Computed values

Mn3Co4Ge (manganese cobalt germanide) in I4/mmm, #139, +1.6% biaxial strain parallel to (100) by HISS (remark: doubtful) => volume 14.8 Å³ per atom
GaCrRhO6 in P42nm by r2SCAN => mean Bader basin volume (Ga) 6.8 Å³, mean Bader basin volume (Cr) 6.6 Å³, mean Bader basin volume (Rh) 10.4 Å³, mean Bader basin volume (O) 10.9 Å³
CdZrSi2O7 in C2, -4.5% uniaxial strain along [100] by r2SCAN (remark: doubtful) => hole mass (harmonic mean over directions) 2.013 m_e
rocksalt TiC in Fm-3m, #225, mobile electrons by r2SCAN+SOC (remark: The undoped crystal's own electrons and holes change the coefficient by 10 μV/K or more up to 10²¹ per cm³ at 300 K, up to 10²¹ at 600 K and up to 10²¹ at 900 K, and the second set's often at heavier doping and lower temperature too. Those values hang on the overlap, and on giving electrons and holes the same relaxation time. r2SCAN can close a real gap. HSE06 gives these bands no gap) => highest power factor over relaxation time (300 K) 1.0 ×10¹⁰ W/(m K² s), highest power factor over relaxation time (600 K) 3.9 ×10¹⁰ W/(m K² s), highest power factor over relaxation time (900 K) 7.3 ×10¹⁰ W/(m K² s)
HfZr2N (hafnium zirconium nitride) in Cmc21, #36, -4.5% biaxial strain parallel to (010) by PET-OMat-S (machine-learned potential) => energy relative to the unstrained cell 54.45 meV/atom, mean in-plane stress, positive in tension -11.95 GPa
B1 FeO by PBE+U => spin moment of Fe 3.44 μB [measured: ordered moment = 4.03 μB (for Fe, for the composition Fe₀.₉₉O, at 8 K, by neutron diffraction, on a powder)]
Na2FeTeO6 in R3, #146 by r2SCAN+U => hole mass (in the ab plane) 3.9 m_e
La2MoO6 (lanthanum molybdenum oxide) in C2/c, #15 by r2SCAN => r2SCAN gap without the coupling 2.74 eV [measured: La2MoO6 (I-42m): band gap = 3.65 eV (powder, absorption edge from reflection spectrum)]
Ag6In intermetallic in R-3, #148, (21-31) slab by r2SCAN => work function 4.35 eV
Sr4Fe3IrO12 (strontium iron iridium oxide) in P4/m, #83 by r2SCAN+U => field gradient Vzz (Sr) 3.07 ×10²¹ V/m², field gradient's asymmetry (Sr) 0.33, quadrupole coupling size (Sr) 22.6 MHz, highest NQR line (Sr) 3.74 MHz
Pt2Ni3Al5 in C2/m by r2SCAN => volume 12.9 Å³ per atom
Ga3As3Te4Se2 in P-1, #2 by PBEsol => calculated band gap 0.00 eV